Calculated properties

[r2SCAN with HSE06 band edges] YAM (Al2O9Y4), Y-on-Al antisite defect (YAl), site 4e at 0.35 0.68 0.89: (+/0) CTL above the VBM = 1.29 eV, (+/0) CTL below the CBM = 4.74 eV, (0/−) CTL above the VBM = 5.69 eV, (0/−) CTL below the CBM = 0.35 eV, (−/2−) CTL above the VBM = 5.78 eV, (−/2−) CTL below the CBM = 0.26 eV
[r2SCAN+rVV10] BiCaY [I4/mmm]: elastic constant C11 = 68.9 GPa, elastic constant C12 = 22.2 GPa, elastic constant C13 = 27.9 GPa, elastic constant C33 = 94.8 GPa, elastic constant C44 = 24.8 GPa, elastic constant C66 = 35.1 GPa
[r²SCAN] V2As [Cmce]: magnetic moment = 0.00 Bohr magnetons per atom
[vdW-DF2] Co5InS8 [C2/m]: near-Fermi-level density of states (DOS, window half-width ≈ 0.4 eV) = 0.462 states/eV per atom
[r²SCAN] LaMg6Zn6 [Immm]: average Bader charge of La = 1.04 e, average Bader charge of Zn = -1.41 e
[r²SCAN] Ag6CV2 [P-3m1]: calculated energy gap = 0.00 eV
[r2SCAN+rVV10] Sr2IrGa [R3m]: color coordinate L* = 74, CIELAB a* (+ red, − green) = -5, CIELAB b* (+ yellow, − blue) = -6, chroma C* = 7
[r2SCAN+rVV10] As2O6Pb [P-31m]: calculated minimum direct energy gap = 3.36 eV
[r²SCAN] AsCu2O5 [Pc]: linear pressure coefficient of E_g = 35.1 meV/GPa, calculated volume deformation potential of the band gap a_V = -2.41 eV, d(log moment)/d(log volume) = -0.97, bulk modulus = 68.5 GPa
[r²SCAN] Cd3Na3O8Os [R-3m]: cell volume per atom = 13.6 Å^3/atom
[LDA+SOC] SiTe3Y [P-31m], 2D sheet, 2 layers: average electron effective mass = 0.37 m_0
[r²SCAN] Cu2Ge2Ni3 [R-3m]: Re ε_r at 633 nm wavelength = -0.15, ε″(633 nm) = 14
[r²SCAN] CdCuDy [P-62m]: interband imaginary permittivity ε″ at 0.5 eV = 76, interband imaginary permittivity ε″ at 0.75 eV = 52, interband imaginary permittivity ε″ at 1 eV = 32, interband imaginary permittivity ε″ at 1.25 eV = 19, interband imaginary permittivity ε″ at 1.5 eV = 14, interband imaginary permittivity ε″ at 2 eV = 14
[MACE-MPA-0 (machine-learned potential)] LiNaTe [Pnma]: E_form = -1.02 eV atom⁻¹
[r2SCAN+U] Cl8CsInPu2 [P2/m]: energy above the convex hull = 73 meV atom⁻¹, crystal density = 3.91 g/cc
[r2SCAN+rVV10] Ag2HgZn2 [P4/mbm]: cell volume per atom = 16.8 Å^3/atom
[PET-OMat-S (machine-learned potential)] TaV2 Laves phase [Fd-3m]: cell volume per atom = 15.1 Å^3/atom [measured: volume = 15.29 Å³/atom (diffraction)]
[PBEsol] AlCe2Rh3 [R-3m], on the lattice of La2Rh3Al: mean NN distance = 2.685 angstrom, mean distance d_avg of the 16 nearest atoms from the Ce site = 3.218 angstrom
[r²SCAN] Ca2O7Ta2 [Cmc21], (010) surface, CaO-terminated, with O beneath, from the bulk band edges: conduction band minimum below the vacuum level = 3.23 eV
[r²SCAN] AgAl4Ga5 [C2/m]: ρλ along the worst axis = 17.1 ×10⁻¹⁶ Ω m²
[r2SCAN+rVV10] Ag3Cl6Pu [R-3]: E_form = -1.36 eV atom⁻¹
[PBEsol+DMFT] MoO10V2W [P-4] (remark: not the ground state): calculated energy gap = 0.88 eV
[optB88-vdW] MoPt2Se4Te2 [P-3m1]: near-Fermi-level density of states (DOS, window half-width ≈ 0.2 eV) = 0.499 states/eV per atom, DOS spin polarization near E_F = 15.35 %, maximum site-projected spin moment = 0.241 μB
[r²SCAN] Be2MgS2Se [Cc]: cell volume per atom = 17.9 Å^3/atom
[r²SCAN] K2O3Pb [P63/mcm]: average electron effective mass = 0.42 m_0
[r²SCAN] RbNaTl4 [P6/mmm]: intraband plasma frequency = 3.56 eV, r.m.s. Fermi speed = 5.86 ×10⁵ m/s, ρ·λ = 23.9 ×10⁻¹⁶ Ω m², smallest principal plasma frequency = 1.91 eV, plasma frequency along the direction where it is highest = 4.14 eV, ρ × λ (best axis) = 18.0 ×10⁻¹⁶ Ω m²
[r²SCAN] alpha-Bi2Pd, (010) surface, terminated by a half-occupied layer of Bi2Pd, with Bi2Pd beneath: WF = 4.22 eV
[r2SCAN0] chalcopyrite AgAlTe2: a-axis length = 6.383 angstrom, c lattice constant = 11.979 angstrom [measured: a = 6.29, c = 11.83 Å (experiment)]
[EAM (force field)] AgNi5 [P4/mmm]: elastic constant C44 = 69.03 GPa, Poisson's ratio (Voigt–Reuss–Hill average) = 0.324, isotropic aggregate V_P = 4.706 km s⁻¹, isotropic aggregate V_S = 2.404 km s⁻¹, Debye temperature from elastic constants = 348.9 K
[r2SCAN+rVV10] C16H12F2N2O [P-1]: energy above the convex hull = 294 meV atom⁻¹, cohesion energy = 5.19 eV atom⁻¹, crystal density = 1.53 g/cc
[r²SCAN] Fe4SnZr [F-43m]: color coordinate L* = 81, CIELAB a* (+ red, − green) = 1, CIELAB b* (+ yellow, − blue) = 6, chroma C* = 6
[r2SCAN+U] InO10U3 [P-1]: modulus of elasticity in shear = 52.3 GPa, Young's modulus E = 138 GPa, ν = 0.32, crystal density = 7.66 g/cc, bulk modulus = 122 GPa, A^U = 3.3